According to DFT-r2SCAN, ZrCrP [Pnma, #62] has a net spin moment of 0.00 Bohr magnetons per atom.
At the r2SCAN+U level, Mn3AlO6 [Ia-3] shows a net spin moment of 0.00 Bohr magnetons per atom.
According to DFT-PBEsol, EuCo2Si2 [I4/mmm, #139] has a minority-spin electron-phonon coupling constant λ of 0.27 and a transport EPC parameter in the minority spin channel of 0.27.
According to r2SCAN shifted to the HSE06 gap, RbOH·H2O [P2_1/c, #14] has a long-wavelength index of refraction of 1.51, a high-frequency relative permittivity of 2.29, an index of refraction n for 589 nm light of 1.52, an optical birefringence (λ → ∞) of 0.030, a double refraction for 589 nm light of 0.032 and a constringence of 70.
At the DFT-r2SCAN level, Mg7Sn [I4/mmm, #139] shows a distance between nearest magnesium atoms of 3.15 Å and a nearest-neighbour bond length d(Mg–Sn) of 3.16 Å.
According to diffusion Monte Carlo on cohesion (with LDA's fixed nodes, against r2SCAN), BaClF5 [I4/mcm, #140] has a change in cohesive energy on going from DFT to diffusion QMC of -0.34 eV/atom.
According to DFT-r2SCAN, CaFeAl11 [C2/m, #12] has a net spin moment of 0.00 Bohr magnetons per atom.
According to DFT-r2SCAN, Cs2SnCl2I2 [I4/mmm] has an orientationally averaged effective hole mass (harmonic average) of 0.282 mₑ.
At the r2SCAN+rVV10 level, Cs2KSb2 [C2/c, #15] shows a DOS at the Fermi level (SOC included) of 0.34 per eV per atom.
According to DFT-PBEsol, MnIr5Al4 [P4/mmm] has a D_calc of 13.88 g/cc, an average nearest-neighbor distance of 2.576 Å, a unit-cell edge length a of 2.999 Å, a c-axis lattice parameter of 14.95 Å and an average Ir-site bond length (first coordination sphere) of 2.690 Å.
At the GW (G0W0 from r2SCAN) level, YBiO2I2 [P4mm, #99] shows a calculated direct gap Eg,dir of 3.646 eV.
At the DFT-r2SCAN level, the nickel germanide/SiGe(110) contact shows an interface energy E_int of 1.07 J/m2.
According to DFT-r2SCAN, Ni3In [P6_3/mmc, #194] has an E_f of -0.06 eV/atom. Experimentally, Ni3In (P63/mmc) has a formation enthalpy of -47.1 kJ/mol (at 298 K).
According to DFT-r2SCAN, Sr2La2O5 [Cmce, #64] has a mean vibrational wavenumber of the Sr sublattice of 137 1/cm, a mean vibrational wavenumber of the La sublattice of 141 1/cm and a mean vibrational wavenumber of the O sublattice of 309 1/cm.
According to DFT-r2SCAN, Ag2ZnSiS2TeSe [P1, #1] has an effective mass of electrons of 0.17 mₑ.
According to DFT-r2SCAN, K2Mg2O3 [P2_1/c, #14] has a ΔE_hull of 23 meV atom⁻¹, an E_coh per atom of 4.13 eV/atom and a D_calc of 2.77 g/cc.
At the DFT-HSE06 level, Sr3TcH7 [P6_3/mmc, #194] shows a calculated band gap of 1.97 eV.
According to DFT-r2SCAN, ordered Cs0.5Li0.5AcO2 [Cmcm, #63] has an electron density-of-states effective mass of 0.80 mₑ, an electron effective density of states (Nc) at 300 K of 1.8e+19 cm^-3, an energy difference between the first and second conduction bands of 0.24 eV, an effective hole mass of 3.1 mₑ, a mdh* of 6.6 mₑ and a VB effective density of states at 300 K of 4.2e+20 cm^-3.
According to SevenNet-l3i5 (machine-learned potential), In7PBi4Sb2 [R3m, #160] has an incompressibility of 39 GPa.
According to DFT-r2SCAN, TlScF6 [R-3, #148] (+1.2% axial strain in the [0001] direction) has a total (electronic + ionic) dielectric constant of 8.3.
According to r2SCAN+rVV10, B2O3–SiO2 glass (39.9 mol% B2O3, 60.1 mol% SiO2) (remark: a learned potential made the glass) has a material density of 2.021 g/cc, an E-modulus of 37.503 GPa, an average cation coordination number of 3.420, a mean nearest-neighbour bond distance of 1.493 Å and a formation energy E_f of -2.720 eV/atom.
According to r2SCAN with HSE06 band edges, a substitutional manganese impurity at the copper site in CuBSeS [Cc, #9] has a donor level (+1/0) above Ev of 1.72 eV and a donor level (+1/0) below Ec of 0.66 eV.
According to DFT-r2SCAN, Na2P2S6 [P2_1/m, #11] has a calculated band gap of 2.39 eV.
According to DFT-r2SCAN, Sc2Se3 [P21/m] has a min. optical phonon freq. at Γ (imag. as negative) of 61.49 1/cm, a directionally averaged lattice thermal conductivity κL at 300 K of 3.655 W/mK and a directionally averaged lattice thermal conductivity at 300 K without isotope scattering of 3.705 W/mK.
According to DFT-r2SCAN, SrBiO(AsO4) [P-1, #2] (T/K = 300) has a lattice thermal conductivity along the a axis of 3.0 W/mK, a lattice thermal conductivity along the b axis of 2.6 W/mK and a lattice thermal conductivity κl in the c direction of 3.2 W/mK.
According to DFT-PBEsol, LaTiSi [P4/nmm, #129] has a min. optical phonon freq. at Γ (imag. as negative) of 80.04 1/cm.
According to DFT-r2SCAN, GdAl3C3 [P6_3/mmc, #194] has a G-modulus of 141 GPa, an E-modulus of 329 GPa, a Poisson coefficient of 0.17, a D_calc of 5.13 g/cc, a hydrostatic bulk modulus of 164 GPa and a universal anisotropy index (5G_V/GR + KV/KR − 6) of 0.02.
According to r2SCAN+rVV10, Zn3Te2S [Cc, #9] has a volume of 24.9 Å^3/atom.
At the DFT-r2SCAN level, Ac3Cu2AlO9 [P-3m1, #164] shows a splitting between the top valence band and the next same-spin band of 0.00 eV.
According to DFT-r2SCAN, Ti3MoNi [Cmcm, #63] has a nearest-neighbour bond length d(Ti–Ni) of 2.62 Å and a nearest-neighbour bond length d(Ti–Mo) of 2.63 Å.
According to LAK, Ca2In [Pnma, #62] has a calculated band gap of 0.00 eV.
According to r2SCAN+rVV10, Im-3m Cr(100) on Fm-3m GeTe(100) (remark: this method failed a lab check: work of separation) has a work of separation of 1.99 J/m2.